Simulation summary

According to r2SCAN+rVV10, ordered VSe₀.₅S₁.₅ in Pm has a saturation magnetization of 0.22 T and a spin polarisation P(EF) of 79 %.
According to r2SCAN+rVV10, double perovskite Ba₂CaIrO₆ has a saturation magnetization of 0.00 T.
At the r2SCAN+U level, K₂TiF₅ in Pnma shows a saturation magnetization of 0.096 T.
In experiments on CeFe9Si4 (I4/mcm), the net moment is 0.407 μB/atom (with an Fe₃Si impurity's share subtracted, at 10 K, by magnetometry in 7 T). At the r2SCAN level, CeFe9Si4 in I4/mcm shows a saturation magnetization of 1.27 T and a spin polarisation P(EF) of -14 %.
At the r2SCAN level, Rb₂(AsF₆)F₂ in C2/m shows a saturation magnetization of 0.055 T.
According to r2SCAN, VNi₂Pt₂ in C2/c has a saturation magnetization of 0.001 T and a spin polarisation P(EF) of -10 %.
At the r2SCAN+U level, Li₄Fe₅Sb₃O₁₆ in Cm shows a saturation magnetization of 0.19 T.
According to r2SCAN, FePd₅Pt₂ in Pbam has a saturation magnetization of 0.57 T and a spin polarisation P(EF) of -32 %.
According to r2SCAN+rVV10, Y₆IrCl₁₀ in P1̄ has a saturation magnetization of 0.025 T and a spin polarisation P(EF) of -84 %.
According to r2SCAN, Ti₂Cr₃Co in R3̄m has a saturation magnetization of 0.27 T and a spin polarisation P(EF) of 6 %.
At the r2SCAN level, FeNi₆Al₃ in P2₁/m shows a saturation magnetization of 0.47 T and a spin polarisation P(EF) of -27 %.
At the r2SCAN level, Hf8FeZn2 in C2/m shows a saturation magnetization of 0.032 T and a spin polarisation P(EF) of 17 %.